DFT results

Task: estimate the r2SCAN result for Ti6MoCu [#139].
Answer: lattice constant a 4.324 Å, lattice constant c 13.75 Å, density 5.771 g/cm³ and mean distance to the nearest neighbour 2.707 Å

Task: estimate the r2SCAN result for Sr3Ru2O7 (bilayer strontium ruthenate) [#68].
Answer: lattice constant a 5.525 Å, lattice constant b 20.62 Å and lattice constant c 5.525 Å
In the lab, Sr3Ru2O7 (Ccce) shows a = 3.888, c = 20.717 Å (on the paper's own axes).

Q: What does r2SCAN+rVV10 give for InS (indium monosulfide) [#166]?
A: The lattice constant a is 3.874 Å, the lattice constant c is 24.41 Å, the density is 4.612 g/cm³ and the mean distance to the nearest neighbour is 2.524 Å.
Experimentally, InS (orthorhombic, Pnnm) has a density of 5.2 g/cm³ (298 K).

Q: What does PBEsol give for Mn2Fe5Ni [#44]?
A: The lattice constant a is 2.432 Å, the lattice constant b is 15.62 Å, the lattice constant c is 4.260 Å, the density is 9.192 g/cm³ and the mean distance to the nearest neighbour is 2.378 Å.

Task: estimate the r2SCAN result for a Se_As center in K2SiAs2 [#72] (1 out of 12).
Answer: lattice constant a 7.002 Å, lattice constant b 13.32 Å, lattice constant c 6.416 Å, mean distance from the doped site to its 2 nearest neighbours 2.777 Å and change in volume per atom 0.969 %

Q: What does rVV10 give for Cl substituting for Se (next to 1 Ge and 1 Sb) in GeSb3Se6 [P1] (1 in 18)?
A: The lattice constant a is 7.209 Å, the lattice constant b is 7.102 Å and the lattice constant c is 7.853 Å.

Q: What does optB86b-vdW give for LaNi [#63]?
A: The lattice constant a is 3.813 Å, the lattice constant b is 10.720 Å and the lattice constant c is 4.345 Å.
In experiments on it, a = 3.907, b = 10.81, c = 4.396 Å (on the paper's own axes).

Q: What does r2SCAN give for Ga4AlN2P3 [#160]?
A: The lattice constant a is 3.600 Å and the lattice constant c is 44.19 Å.

Task: estimate the r2SCAN result for an Ag_Cd center in ordered Cd0.5Zn0.5O [#33] (1 out of 8).
Answer: lattice constant a 5.799 Å, lattice constant b 7.000 Å, lattice constant c 5.433 Å, mean distance from the doped site to its 4 nearest neighbours 2.243 Å and change in volume per atom -0.443 %

Q: What does r2SCAN give for Rb2AcOsO6 [#225]?
A: The lattice constant a is 8.708 Å.

Q: What does PBEsol give for TlHgCl3 [#62]?
A: The lattice constant a is 9.124 Å, the lattice constant b is 4.294 Å, the lattice constant c is 13.89 Å, the density is 6.241 g/cm³, the mean distance to the nearest neighbour is 2.627 Å and the shortest distance between two atoms is 2.392 Å.
Experiment gives it a = 9.16, b = 4.355, c = 14.04 Å (powder X-ray diffraction, on the paper's own axes).

Q: What does PBEsol give for half-Heusler LuNiSb?
A: The lattice constant a is 6.184 Å, the density is 9.983 g/cm³, the mean distance to the nearest neighbour is 2.678 Å, the shortest distance from Lu to its first shell of neighbours is 2.678 Å and the longest distance from Lu to its first shell of neighbours is 2.678 Å.
Experimentally, it has a = 6.226 Å (295 K, powder X-ray diffraction).

Q: What does PBEsol give for CoAlSi [#11]?
A: The lattice constant a is 4.543 Å, the lattice constant b is 3.851 Å, the lattice constant c is 4.830 Å, the density is 4.729 g/cm³, the mean distance to the nearest neighbour is 2.305 Å and the β of the conventional cell is 108.6 °.

Task: estimate the PBEsol result for cubic perovskite CsYbCl3 (remark: doubtful).
Answer: lattice constant a 5.292 Å, mean distance to the nearest neighbour 2.865 Å, shortest distance from Cs to its first shell of neighbours 3.742 Å and longest distance from Cs to its first shell of neighbours 3.742 Å
When it is measured, a = 5.437 Å.

Task: estimate the r2SCAN result for RbMoTeO6 [#149].
Answer: lattice constant a 5.330 Å, lattice constant c 6.180 Å, density 4.423 g/cm³, mean distance to the nearest neighbour 2.062 Å, shortest distance from O to its first shell of neighbours 1.948 Å and longest distance from O to its first shell of neighbours 1.976 Å

Task: estimate the r2SCAN+D3(BJ) result for C4H9N7 [#11] (P = 2 GPa).
Answer: lattice constant a 6.765 Å, lattice constant b 6.246 Å, lattice constant c 7.568 Å, density 1.619 g/cm³, mean distance to the nearest neighbour 1.131 Å and shortest distance from H to its first shell of neighbours 1.016 Å
When C4H9N7 (P21/m) is measured, a = 7.004, b = 7.018, c = 7.719 Å (single crystal, 273.15 K, single-crystal X-ray diffraction, on the paper's own axes).

Q: What does HSE06 give for β-Ga2O3 [C2/m]?
A: The lattice constant a is 12.28 Å, the lattice constant b is 3.042 Å and the lattice constant c is 5.808 Å.
Experimentally, it has a = 12.219, b = 3.04, c = 5.805 Å (monoclinic beta, ceramic, powder XRD, on the paper's own axes).

Q: What does r2SCAN give for AuCuIn2Te4 [#82]?
A: The lattice constant a is 6.328 Å and the lattice constant c is 12.69 Å.

Q: What does HSE06+D3 give for SiH4 [I-43m] (-1.6% biaxial strain in the (111) plane) (remark: doubtful: two programs disagree under rVV10)?
A: The lattice constant a is 5.152 Å.

Q: What does AM05 give for Sc5Pb3 [#193]?
A: The lattice constant a is 8.456 Å and the lattice constant c is 6.104 Å.
Measurements on it find a = 8.467, c = 6.158 Å (diffraction).

Task: estimate the r2SCAN result for Y8P4TeSe3 [#44] (P = 0.5 GPa).
Answer: lattice constant a 4.022 Å, lattice constant b 27.54 Å, lattice constant c 6.964 Å, density 5.166 g/cm³, mean distance to the nearest neighbour 2.825 Å and shortest distance from P to its first shell of neighbours 2.753 Å

Q: What does r2SCAN give for NaLaVO4 [P4/nmm] (-0.75% uniaxial strain along [001]) (remark: not the ground state)?
A: The lattice constant a is 3.776 Å, the lattice constant c is 12.55 Å, the density is 5.137 g/cm³, the mean distance to the nearest neighbour is 2.040 Å, the shortest distance from O to its first shell of neighbours is 1.668 Å and the longest distance from O to its first shell of neighbours is 2.861 Å.

Task: estimate the r2SCAN result for wolframite-type gallium tantalate (+0.5% [100] uniaxial strain).
Answer: lattice constant a 4.617 Å, lattice constant b 5.564 Å, lattice constant c 4.958 Å, density 8.205 g/cm³, mean distance to the nearest neighbour 1.927 Å and shortest distance from Ga to its first shell of neighbours 1.953 Å
In the lab, GaTaO4 (P2/c) shows a = 4.594, b = 5.572, c = 4.968 Å (powder XRD, on the paper's own axes).

Q: What does revPBE+D3 give for CsBi4Te6 [C2/m]?
A: The lattice constant a is 51.315 Å, the lattice constant b is 4.349 Å, the lattice constant c is 14.384 Å and the cell angle β is 101.47 degrees.
When it is measured, a = 51.92, b = 4.402, c = 14.512 Å (single crystal, 293 K, single-crystal X-ray diffraction, on the paper's own axes).